Simulation summary

## Ta$_5$Nb$_2$Fe [Pbam]
r2SCAN results
V/N: 17 Å3/atom

## LaTe3 [Cmcm]
PBEsol with spin–orbit coupling results
electrical resistivity at 300 K: 29 uOhm cm

## LaScTe$_3$ [Pnma]
r2SCAN+rVV10 results
average Bader volume per La atom: 23.3 Å³
average Bader volume per Sc atom: 11.7 Å³
average Bader volume per Te atom: 40.9 Å³

## InVF$_2$ [R-3m]
HSE06 results
largest sphere-integrated V moment magnitude: 2.28 μB

## LiZnAsS$_4$ [I-4]
r2SCAN results
calculated band gap: 2.3 eV

## ScInW$_2$O$_8$ (01-12) [P-3m1], O termination above O, from the bulk band edges
HSE06 results
surface electron affinity: 3.1 eV

## I6K2RbTl3 [C2/m]
r2SCAN+rVV10 results
V/N: 44 Å3/atom

## Y$_3$Pd$_3$Al$_2$ [P6$_3$/mcm]
r2SCAN results
ε″ (interband, 3 eV): 11
ε″ (interband, 5 eV): 7.4

## Hf$_2$InN [R3m]
r2SCAN results
density of states at the Fermi energy including spin-orbit interaction: 0.34 per eV per atom

## MoSi$_2$ (molybdenum disilicide) [P4/mmm]
r2SCAN results
remark: doubtful
mean carrier speed at the Fermi energy: 6.588 10⁵ m/s

## SrH4O2Cl2 [C2/c], Br substituting for Cl, 1 in 8
rVV10 results
calculated largest E$_g$ near the Fermi energy: 4.666 eV
calculated highest occupied to lowest unoccupied eigenvalue gap: 4.666 eV

## CHO [P-1]
r2SCAN+rVV10 results
hull distance: 108 meV/atom
crystal binding energy relative to isolated atoms: 5.07 eV atom⁻¹
density: 1.80 g/cm³

## Li$_2$Ca$_3$PuO$_6$ [C2/m]
r2SCAN results
n-type DOS effective mass: 16 mₑ
effective density of states for electrons at T = 300 K: 1.5e+21 cm⁻³
gap to the next-higher conduction band in the same spin channel: 0.48 eV
hole effective mass: 22 mₑ
hole density-of-states effective mass: 11 mₑ
effective DOS N$_v$ (T = 300 K): 9.2e+20 cm⁻³

## CuBS$_2$ [P-4m2]
r2SCAN results
E$_f$: -0.4 eV atom⁻¹

## BaAu$_2$SnS$_4$ [I222]
r2SCAN+rVV10 results
average on-site IFC (Ba): 45 N/m
average on-site IFC (Au): 118 N/m
average on-site IFC (Sn): 221 N/m
average on-site IFC (S): 131 N/m

## SrIr$_2$Sb$_2$ [C2/m]
r2SCAN results
Ir 5d electron count per atom (filled states): 8.4
band center ε_5d − E$_F$ of occupied Ir states: -2.66 eV
Sb 5s electron count per atom (filled states): 1.7
band center ε_5s − E$_F$ of occupied Sb states: -10.16 eV
Sb 5p electron count per atom (filled states): 3.5
band center ε_5p − E$_F$ of occupied Sb states: -4.11 eV

## glassy tantalum titanium oxide (Ti/(Ta+Ti) = 0.25)
r2SCAN+rVV10 results
remark: a learned potential made the glass
density: 6.880 g/cm³
Young's modulus: 97.395 GPa
⟨CN_cation⟩: 5.602
average bond length: 1.949 Å
energy of formation: -3.087 eV atom⁻¹

## RuAl$_2$ (001) [I4/mmm], film thickness 4.2 Å
LDA results
remark: doubtful: it includes the strain energy of another functional's geometry
specific surface energy: 1.9 J m-2

## KCu$_2$HfBr$_8$ [P-1]
r2SCAN+U+rVV10 results
V$_{zz}$ at the K nucleus: -1.62 ×10²¹ V/m²
K quadrupolar asymmetry parameter η$_Q$: 0.36
unsigned quadrupole coupling constant (QCC) of K: 2.36 MHz
maximum potassium nuclear quadrupole resonance (NQR) frequency: 1.20 MHz
V$_{zz}$ at the Cu nucleus: -6.04 ×10²¹ V/m²
Cu quadrupolar asymmetry parameter η$_Q$: 0.65

## NbFeCoIr [Pmmm]
r2SCAN results
density of states at the Fermi energy including spin-orbit interaction: 0.65 per eV per atom
atomisation energy per atom including spin-orbit effects: 5.71 eV atom⁻¹

## NH$_4$MgBr$_3$ [P6$_3$]
r2SCAN+rVV10 results
electron effective mass m*: 0.33 mₑ

## Sc$_2$FeIn$_4$Sn$_2$ [I4/mmm]
MACE-MPA-0 (machine-learned potential) results
remark: without LO-TO splitting
highest phonon wavenumber at q = 0 (without LO–TO splitting): 189 cm-1

## FeZn [Pm-3m]
PBEsol results
remark: doubtful: the cell is unstable against strain in DFT
stiffness matrix element C11: 65.50 GPa
stiffness matrix element C12: 149.7 GPa
stiffness matrix element C44: 116.3 GPa

## PbAcO2Br [I4mm]
r2SCAN+rVV10 results
relaxation strain of the exfoliated layer: -0.8 %
basal spacing of the crystal: 6.46 Å
d$_{min}$ (interlayer, atom to atom): 3.75 Å

## V$_6$MnAl [Pm-3]
r2SCAN results
net spin moment: 0.0 μB/atom

## GaB$_3$Sb$_2$As$_2$ [Cm], under uniaxial strain of +1% in the [010] direction
PBEsol results
lowest Γ-point phonon frequency excluding acoustic modes (imaginary reported as negative): 23.39 cm-1

## Ca$_3$Al$_3$N$_5$ [P-1]
r2SCAN results
electron effective mass m*: 0.40 mₑ

## ordered Mg$_{0.25}$Zn$_{0.75}$S [P-43m], vacancy on the Zn sublattice
r2SCAN with HSE06 band edges results
remark: further charges may be stable
ZPL (e⁻ capture at q = -1): 2.01 eV
reorganisation energy λ for electron capture by a centre of charge -1: 0.49 eV
⟨ħω⟩ (e⁻ capture, initial q = -1): 28 meV
lower bound to the Huang-Rhys S factor for electron capture at a centre in charge state -1: 17.3
classical energy barrier to non-radiative electron capture by the defect in charge state -1: 1.16 eV
luminescence peak if a centre of charge -1 captures an electron radiatively: 1.51 eV

## CuInSe2 [I-42m]
r2SCAN+rVV10 results
modulus of elasticity in shear: 11.2 GPa
Young's modulus: 29.5 GPa
Poisson's ratio σ: 0.32
density: 5.45 g/cm³
bulk modulus (K): 26.6 GPa
Ranganathan–Ostoja-Starzewski anisotropy index: 3.5
experiment: CuInSe2 (I-42d): shear modulus 21.81 GPa (polycrystal, 295 K, from pulse-echo speeds of sound), Poisson's ratio 0.35 (polycrystal, 295 K, from pulse-echo speeds of sound), density 5.75 g/cm³; CuInSe2 (chalcopyrite, I-42d): Young's modulus 68.8 GPa (ultrasound); CuInSe2 (I-42d): bulk modulus 72 GPa (X-ray diffraction in a diamond anvil cell)

## glassy GeTe$_6$Se$_3$
r2SCAN+rVV10 results
remark: a learned potential made the glass; this method failed its lab check; its conductivities tend to be low
k$_{AF}$ (T = 100 K): 0.124 W/m-K
k$_{AF}$ (T = 150 K): 0.128 W/m-K
k$_{AF}$ (T = 200 K): 0.130 W/m-K
k$_{AF}$ (T = 250 K): 0.131 W/m-K
k$_{AF}$ (T = 400 K): 0.132 W/m-K
k$_{AF}$ (T = 500 K): 0.132 W/m-K

## Ta5Mo [C2/m]
r2SCAN results
density of electronic states at ε$_F$: 1.05 per eV per atom

## Y4Co7Si6 [Im-3m]
r2SCAN results
Y 4d contribution to N(E$_F$) in states per eV per Y atom: 0.53
Co 3d contribution to N(E$_F$) in states per eV per Co atom: 0.70
Si 3p contribution to N(E$_F$) in states per eV per Si atom: 0.35